Calculated properties

Cs2NaSbSe4 in I-42m; PBEsol; density: 4.42 g/cm^3
D022 TaPt3 in I4/mmm; r²SCAN; cell volume per atom: 15.6 Å3/atom [observed: TaPt3 (Pmmn): volume 15.39 Å³/atom (diffraction)]